1. Re₂NaCsO₈ [P3̄m1]: r2SCAN mean net atomic charge of Cs from Bader analysis 0.92 e, mean net atomic charge of Na from Bader analysis 0.91 e, mean net atomic charge of Re from Bader analysis 2.92 e, mean net atomic charge of O from Bader analysis -0.96 e
2. Pd₂PtY₃Mg₃ [P6̄2m], (101̄0) face, 6.3 Å slab: HSE06 (remark: doubtful: it includes the strain energy of another functional's geometry) surface energy γ 1.17 J/m²
3. Li₂C₆H₄O₈S₂·2H₂O [P1̄], p-type conduction: r2SCAN + SOC (remark: The holes are so heavy that they may hop rather than move in bands, which the calculation assumes) Seebeck coefficient at 600 K and a carrier concentration of 1e+18 cm⁻³ 761 μV/K, Seebeck coefficient at 600 K and a carrier concentration of 1e+19 cm⁻³ 562 μV/K, Seebeck coefficient at 600 K and a carrier concentration of 1e+20 cm⁻³ 363 μV/K, Seebeck coefficient at 600 K and a carrier concentration of 1e+21 cm⁻³ 156 μV/K
4. Ca4PdPt2Ag [R-3m]: r2SCAN compression modulus 65 GPa
5. NiPt [P4/nmm]: r2SCAN density of states at the Fermi energy 0.83 per eV per atom
6. CuGaSe₂(110)/Ge(110) heterojunction: HSE06 valence band offset Ev(CuGaSe₂) − Ev(Ge) -0.84 eV [measured: the interface of Ge with CuGaSe2: valence band offset = 0.62 eV (in size, amorphous Ge on fractured CuGaSe2, staggered gaps, photoemission)]
7. antimony selenoiodide [Pnma], electrons as charge carriers: HSE06 + SOC (S²σ/τ)_max at T = 300 K 11 ×10¹⁰ W/(m K² s), (S²σ/τ)_max at T = 600 K 21 ×10¹⁰ W/(m K² s), (S²σ/τ)_max at T = 900 K 28 ×10¹⁰ W/(m K² s)
8. Ni₃CoSi₈ [Pm3̄m], Co 2p3/2 photoelectron line: HSE06 binding energy EB (EF = 0) 777.46 eV
9. barium oxide [P6₃/mmc]: r2SCAN+rVV10 (remark: without LO-TO splitting) highest optical phonon frequency at Γ 259 cm⁻¹ [measured: BaO (Fm-3m): highest zone-centre phonon = 146 cm⁻¹ (infrared TO mode)]
10. CaP₄ [P2₁/c]: r2SCAN hole effective mass (harmonic mean over directions) 0.571 m_0
11. CaAlO₄B [Ccc2], O vacancy (V_O), 8d site (0.15, 0.37, 0.73): r2SCAN with HSE06 band edges (remark: further charges may be stable; From another starting structure this defect rearranged the whole cell, so a lower form exists, its energies are upper limits, and its levels may be wrong) zero-phonon energy for hole capture at a centre of charge 0 3.36 eV, lattice relaxation energy for hole capture by the 0 charge state 2.03 eV, average phonon energy for hole capture in charge state 0 75 meV, ΔEb (classical, nonradiative hole capture, q = 0) 0.22 eV, emission maximum assuming radiative hole capture by a center of charge 0 1.33 eV, full width at half maximum of the emission band at 300 K for hole capture at charge 0 0.97 eV
12. VNaP₂Se₆ [C2]: r2SCAN+rVV10 energy above hull (E_hull) 0.0 meV per atom, cohesive energy per atom 3.52 eV per atom, mass density 4.15 g cm⁻³
13. C₂H₉N₄O₄P [Cc]: HISS (remark: doubtful) hole effective mass (harmonic mean over directions) 4.865 m_0
14. GaRaAtO₆ [P312]: r2SCAN shifted to the HSE06 gap n⊥c (λ = 589 nm) 2.04, index of refraction along c at a wavelength of 589 nm 1.96
15. GaMn [P2₁3]: PBEsol lowest optical-branch frequency at the BZ center (negative for an imaginary mode) 78.38 cm⁻¹
16. Ca2Rh2Sb [C2/c]: PET-OMat-S (machine-learned potential) volume per atom 22.5 Å^3/atom